Task: estimate the DFT (r2SCAN) result for cubic TiRe (space group Pm-3m).
Answer: perceptual lightness L* 73, CIE a* -1, CIELAB yellow-blue coordinate b* -2 and chroma (C*ab) 3

Task: estimate the a learned potential result for amorphous 35.4La2O3·46.2SiO2·18.5Al2O3.
Answer: density 4.520 g/cm3, atomic number density 68.542 atoms/nm³ and average cation CN 5.497

Q: What does HSE06+BSE give for orthorhombic FeC4O4 (space group Ibam)?
A: The lowest dipole-allowed exciton energy is 1.853 eV.

Task: estimate the DFT (r2SCAN) result for monoclinic Y4RhSn (space group C2/c).
Answer: net magnetization 0.018 T

Task: estimate the r2SCAN+rVV10 result for tetragonal Tl2ReOCl5 (space group I4mm).
Answer: Tl 6s orbital occupancy per atom 2.0, occupied Tl 6s band centre relative to the VBM -4.24 eV, Tl 6p orbital occupancy per atom 0.5, occupied Tl 6p band centre relative to the VBM -3.81 eV, Re 5d orbital occupancy per atom 4.8 and occupied Re 5d band centre relative to the VBM -4.31 eV

Q: What does DFT-LDA give for trigonal SrAl2C2 (space group P-3m1)?
A: The ΔHf is -0.16 eV/atom.

Task: estimate the r2SCAN with HSE06 band edges result for C on N's site in Ba3NF3 (space group P21/m).
Answer: FWHM at 300 K of the luminescence from hole capture by a centre of charge -1 0.46 eV

Task: estimate the DFT (r2SCAN) result for tetragonal ScZrAsP (space group P4/mmm).
Answer: unscreened Drude plasma energy 5.19 eV, energy of the lowest-lying plasmon 18.14 eV, solar absorptance of an opaque sample 53 %, luminous transmittance of a 10 nm thick film 40 %, width of the photon-energy range with hyperbolic dispersion 0.00 eV and avg. Im ε_inter for λ from 800 to 2500 nm 7.3

Q: What does r2SCAN+U give for rhombohedral FeTi3(PO4)6 (space group R3)?
A: The energy above the convex hull is 90 meV atom⁻¹ and the density is 2.77 g/cm3.

Q: What does DFT (r2SCAN) give for trigonal Zn5Te4Se (space group P3m1)?
A: The high-frequency dielectric constant ε∞ (r2SCAN) is 7.45.

Task: estimate the hybrid DFT (HSE06) result for monoclinic CsLiSi2O5 (space group P21).
Answer: calculated energy band gap 6.65 eV

Task: estimate the r2SCAN, with independent particles result for Sc6ZnTe2 (space group P-62m).
Answer: k (film, λ = 365 nm) 1.86 and index of refraction of the film at 365 nm 2.16

Task: estimate the HSEsol result for C16H14IN3O2 (space group P1).
Answer: calculated energy band gap 3.92 eV

Task: estimate the DFT (PBEsol) result for tetragonal YCuMnGe2 (space group I-4m2) (+1.5% uniaxial strain parallel to [110]).
Answer: lowest optical-branch frequency at the BZ center (negative for an imaginary mode) 101.4 cm^-1

Q: What does r2SCAN+rVV10 with HSE06 band edges give for antimony on the gallium site (Sb_Ga) in tetragonal Ga4Sb3As (space group I-42m)?
A: The zero-phonon transition energy for electron capture by the q = +2 defect is 0.59 eV, the relaxation energy for electron capture in charge state +2 is 0.14 eV, the average vibrational quantum for electron capture by a centre of charge +2 is 19 meV, the lower bound on the electron–phonon coupling strength (Huang–Rhys S) for electron capture at defect charge +2 is 7.6, the classical barrier height Eb for radiationless electron capture at defect charge +2 is 0.34 eV and the peak photon energy emitted if electron capture by the +2 charge state is radiative is 0.44 eV.

Q: What does DFT (r2SCAN) give for tetragonal Ti4WN5 (space group I4/mmm)?
A: The ΔHf is -1.56 eV/atom.

Task: estimate the hybrid DFT (HSE06) result for Ac2Si2O7 (space group Pnma).
Answer: calculated energy band gap 6.33 eV

Q: What does r2SCAN + SOC give for holes in ilmenite-type MgGeO3 (space group R-3)?
A: The peak relaxation-time-normalized power factor at 300 K is 27 ×10¹⁰ W/(m K² s), the peak relaxation-time-normalized power factor at 600 K is 37 ×10¹⁰ W/(m K² s) and the peak relaxation-time-normalized power factor at 900 K is 38 ×10¹⁰ W/(m K² s).

Q: What does r2SCAN+rVV10 give for tetragonal Pt3CTe (space group I4/mmm)?
A: The atomic volume is 17.2 Å3/atom.

Task: estimate the DFT-LDA result for orthorhombic C3Te2 (space group Cmce) (under 2 GPa pressure).
Answer: mean density of states in a window of roughly ±0.4 eV centred on EF 0.251 states/eV per atom

Task: estimate the DFT (r2SCAN) result for rhombohedral Fe2Co3 (space group R-3m).
Answer: interband ε2 at 3 eV 20 and interband ε2 at 5 eV 5.1

Q: What does DFT (r2SCAN) give for monoclinic Hf2TaC2 (space group C2/c)?
A: The real permittivity ε′ at 633 nm is 3.7 and the imaginary part of the dielectric function at 633 nm is 15.

Task: estimate the r2SCAN+rVV10 result for monoclinic Cs3Ce2ZrS6 (space group C2/m).
Answer: density of electronic states at εF 0.48 per eV per atom

Q: What does hybrid DFT (HSE06) give for tetragonal SrSnO3 (space group P4/mbm)?
A: The calculated energy band gap is 3.35 eV.
In the lab, SrSnO3 (Pnma) shows a band gap of 3.9 eV (powder, 295 K, UV-Vis-NIR reflectance).